r2SCAN predicts that Au2AsP2 [C2/m, No. 12] has an Au 5d orbital occupancy per atom of 9.6, a band center ε_5d − EF of occupied Au states of -4.43 eV, an As 4s orbital occupancy per atom of 1.8, a band center ε_4s − EF of occupied As states of -11.27 eV, an As 4p orbital occupancy per atom of 3.2 and a band center ε_4p − EF of occupied As states of -4.49 eV.
r2SCAN predicts that substitutional scandium on the cadmium site (Sc_Cd) in cinnabar CdTe [P3_121, No. 152] (1 out of 12) (remark: doubtful) has a substitutional energy of -0.83 eV.
r2SCAN+rVV10 gives Pm-3m LaPd3(111) on P4/mbm Ta3B2(100) a work of separation of 3.35 J m-2, a minimum distance across the interface d_min of 2.18 Å and a work function difference (film minus the substrate) of -0.586 eV.
PET-OMAD-S (machine-learned potential) predicts that ordered Ge0.5Sn0.25Si0.25P [I-4, No. 82] has a lowest zone-center optical phonon frequency (negative if imaginary) of 63.81 cm-1.
r2SCAN gives MgAl2TeS6 [C2/c, No. 15] (T/K = 600) an upper cut-off frequency enclosing 50% of the integrated spectral thermal conductivity κ(ω) for 100 nm grains of 49 cm-1 and an upper cut-off frequency enclosing 90% of the integrated spectral thermal conductivity κ(ω) for 100 nm grains of 214 cm-1.
HSE03 predicts that the (11-20) surface of RbLi2AcBi2 [P-3m1] (4.9 Å film) has a surface electron affinity of 2.35 eV.
r2SCAN gives LaPd6Sn4 [P-6m2] a density of states at the Fermi level with spin-orbit coupling of 0.51 per eV per atom.
r2SCAN gives SrIrSn2Ge [I4mm] a L* value of 77, an a* of 4, a b* of -1 and a C*ab of 4.
HSE06 predicts that Y6AlSe4 [Cmcm, No. 63] has a magnitude of the largest Y magnetic moment within atomic spheres of 0.12 μ_B.
r2SCAN+rVV10 shifted to the HSE06 gap gives BaLa2Te4 [Pnma] a calculated offset of the absorption onset above the band gap of 0.64 eV, an E_onset (direct absorption, α = 10/μm) of 2.48 eV, a direct absorption coefficient at 589 nm of 1.7 per μm and a theoretical maximum power conversion efficiency of a 0.5 μm thick solar cell from direct absorption of 15.1 %.
r2SCAN predicts that Y2Rh5Zn2Ga [P4/mbm] has a zz component of the Y electric-field-gradient tensor in its principal axis system of -4.66 ×10²¹ V/m², a quadrupole asymmetry parameter for yttrium of 0.54, a zz component of the Zn electric-field-gradient tensor in its principal axis system of -4.02 ×10²¹ V/m², a quadrupole asymmetry parameter for zinc of 0.56, a modulus of the zinc nuclear quadrupole coupling e²Qq/h of 11.9 MHz and a highest ν_NQR(Zn) of 3.38 MHz.
r2SCAN gives Ca3Sn [P6_3/mmc, No. 194] a L* value of 79, an a* of -9, a b* of 6 and a C*ab of 10.
r2SCAN predicts that the Bi_Ga–Ga_Bi double antisite in Bi2Ga4O9 [Pbam, No. 55] (charge: 0) has an energy cost of swapping two nearby atoms of 2.18 eV.
PBEsol gives Cd2ZnSe3 [P3m1, No. 156] a lowest zone-center optical phonon frequency (negative if imaginary) of 31.05 cm-1.
HSE06 predicts that Ba2MnO3 [C2/c, No. 15] (temperature: 300) has a relative contribution of four-phonon processes to the scattering of heat-carrying modes at 300 K, from the Boltzmann transport equation with HSE06 of 7.0 % and a phonon MFP at 50% of cumulative κL at 300 K from the HSE06 Boltzmann transport equation of 25.0 nm.
r2SCAN predicts that Sc5ZrIn2 [Pbam] has a shear modulus G of 43.7 GPa, a Young's modulus of 109 GPa, a Poisson's ratio ν of 0.24, a density of 4.91 g cm⁻³, a K of 70.2 GPa and a universal anisotropy index A^U of 0.61.
WC gives FeCo2Ni5 [Cmmm, No. 65] an electronic density of states near the Fermi level (within about 0.4 eV) of 1.198 states/eV per atom, a spin polarisation near the Fermi level of -63.72 % and a maximum atom-resolved spin moment of 2.668 μ_B.
r2SCAN+rVV10 with HSE06 band edges predicts that Xe(111) grown on YOF(0001) has a VBO (film − the substrate) of -0.49 eV and a CBO (film − the substrate) of -0.18 eV.
LDA gives C4H8N10O8 [P-1, No. 2] (under biaxial strain of -1.6% in the (010) plane) (remark: doubtful) a directionally averaged hole effective mass (harmonic mean) of 5.664 mₑ.
r2SCAN+U gives CeSiBO5 [P3_1, No. 144] a ratio of bulk modulus to shear modulus of 2.12, a P-wave velocity VP of 7.32 km/s, a transverse sound velocity of 3.94 km/s, an average sound speed v_avg of 4.40 km/s, a TD of 583 K and a glass limit of κ_lat of 1.7 W/(m K).
r2SCAN gives Mg2Ir5ZnP2 [P4/mbm, No. 127] a density of states at the Fermi level with spin-orbit coupling of 0.25 per eV per atom and a SOC-corrected cohesive energy of 4.85 eV per atom.
HSE06 predicts that Rb3LiCo2F9 [P-1] has a calculated direct band gap of 0.32 eV.
r2SCAN+rVV10 and r2SCAN gives Ca2Bi2Se5 [P-3m1, No. 164] a conduction-band Fröhlich electron–phonon coupling constant of 1.00, a polaron binding energy E_pol (electron) of 20 meV, a conduction-band polaron mass of 0.31 mₑ, a Fröhlich electron-phonon coupling parameter for holes of 1.44, a hole polaron binding energy of 29 meV and a polaron-renormalized hole effective mass of 0.72 mₑ.
r2SCAN+U gives Li4CrTaO6 [C2] a m*_DOS (electrons) of 2.8 mₑ, a conduction-band effective DOS at 300 K of 1.2e+20 cm^-3, an energy separation to the next conduction band of the same spin of 0.11 eV, a hole effective mass mh* of 34 mₑ, a density-of-states mass md* for holes of 26 mₑ and an effective density of states at the valence band edge at 300 K of 3.4e+21 cm^-3.
r2SCAN predicts that a neutral Ta vacancy in AlB2-type TaB2 [P6/mmm] (Ta-rich) has an unrelaxed formation energy E_f of 0.33 eV and a change in total magnetic moment of 0.0 μ_B.
r2SCAN predicts that FeCo3Ga2 [P-3m1, No. 164] has a shear modulus G of 102 GPa, a Young's modulus of 260 GPa, a Poisson's ratio ν of 0.27, a density of 8.91 g cm⁻³, a K of 188 GPa and a universal anisotropy index A^U of 0.83.
r2SCAN gives the (101) PrAsSe surface [P4/nmm, No. 129] (Se termination above As) a vacuum work function of 5.27 eV.
r2SCAN+rVV10 with HSE06 band edges predicts that SiGe(110) grown on SrS(100) has a VBO (film − the substrate) of 1.91 eV and a CBO (film − the substrate) of -0.500 eV.
HSE06 gives YAu2Ge2 [I4/mmm, No. 139] (under an applied pressure of 6 GPa) a lowest zone-center optical phonon frequency (negative if imaginary) of 47.52 cm-1.
GFN1-xTB (tight binding) gives SiC [P3m1] (remark: without LO-TO splitting) a highest-frequency Γ mode without LO–TO splitting of 765 cm-1. Experimentally, SiC (3-layer polytype, F-43m) has a highest zone-centre phonon of 795 cm⁻¹ (Raman).
r2SCAN+U predicts that MgMn3(P2O7)2 [P21/c] has an E_hull of 59 meV per atom and a density of 3.59 g cm⁻³.
r2SCAN+rVV10 predicts that TaSe3 [P2_1/m, No. 11] has a sliding energy barrier of 5.43 meV/Å² and a barrier height for layer gliding (at the higher-barrier gap where there are two) of 5.43 meV/Å².